Computed values

* NaBiTi2O6 (space group P4mm): HSE06 hybrid DFT computed min. direct gap 3.92 eV; vs experiment: Bi0.5Na0.5TiO3 (rhombohedral perovskite, R3c): band gap = 3.07 eV (powder, UV-vis absorption)
* Cs2TeSe3 (space group Cm): HSE06 hybrid DFT computed min. direct gap 2.79 eV